Computed values

With PBEsol, we obtain for Au2Cs3P2Rb (space group No. 6) (remark: doubtful) a static dielectric constant κ of 15.
Calculations on AsNSr3 (space group No. 62) with r2SCAN and r2SCAN+rVV10 yield a static dielectric constant κ of 23.
Calculations on X2-yttrium orthosilicate with HSE06 yield a static dielectric constant κ of 11. In the lab, Y2SiO5 (C2/c) shows a static permittivity of 10.21 (monoclinic, single crystal, along b, 6 K, multi-mode whispering gallery microwave resonator).
With r2SCAN, we obtain for Cu2ZnSiTe2Se2 (space group Fmm2) a static dielectric constant κ of 12.
With PBEsol, we obtain for MgS2Sc2Se2 (space group No. 5) a static dielectric constant κ of 8.
With r2SCAN+rVV10 and HSE06, we obtain for CeRbSe2 (space group No. 166) a static dielectric constant κ of 11.
With r2SCAN, we obtain for spinel cadmium indate (space group No. 227) (under biaxial strain of +1% in the (110) plane) a static dielectric constant κ of 11.
Calculations on BiO5SbSi (space group No. 8) with PBEsol yield a static dielectric constant κ of 38.
With r2SCAN, we obtain for BaY2F8 (space group C2/m) a static dielectric constant κ of 10.
Calculations on MnN4H8Cl2 (space group C2/m) with r2SCAN+rVV10 and HSE06 yield a static dielectric constant κ of 6.
With r2SCAN+U and HSE06, we obtain for β-lithium vanadyl phosphate a static dielectric constant κ of 10.
Calculations on HILi2O (space group No. 62) with r2SCAN yield a static dielectric constant κ of 5.
With r2SCAN, we obtain for strontium stannate (SrSnO3) (space group No. 12) a static dielectric constant κ of 12. In the lab, SrSnO3 (Pnma) shows a static permittivity of 12 (ceramic).
Calculations on NiO4Te (space group No. 14) with r2SCAN+U and HSE06 yield a static dielectric constant κ of 11.
Calculations on O11Sc2Si4 (space group No. 20) with r2SCAN yield a static dielectric constant κ of 9.
With r2SCAN, we obtain for Sr4AsBiO (space group I4mm) a static dielectric constant κ of 19.